Na3SbS4 (tetragonal, P-421c, 16 atoms per cell, synchrotron powder XRD) | lab-measured | unit cell volume 374.3 Å³
C9H10ClNO2 (P-1, Z = 2, 120 K, diffraction) | lab-measured | unit cell volume 458.4 Å³
TmBi (NaCl type, Fm-3m, 8 atoms per cell) | lab-measured | unit cell volume 236.9 Å³
CsDy2Ag3Te5 (Cmcm, Z = 4, 293 K, diffraction) | lab-measured | unit cell volume 1361 Å³
Mg3H2S2O10 (P43212, Z = 4, 293 K, diffraction) | lab-measured | unit cell volume 715.9 Å³
C5H6AgClN4O6 (P-1, 46 atoms per cell, 295 K, diffraction) | lab-measured | unit cell volume 507 Å³
ThTe (CsCl type, Pm-3m, Z = 1, X-ray diffraction) | lab-measured | unit cell volume 56.27 Å³
Sr3Rh4Sn13 (Pm-3n, 40 atoms per cell, single crystal, 300 K, single-crystal X-ray diffraction) | lab-measured | unit cell volume 943 Å³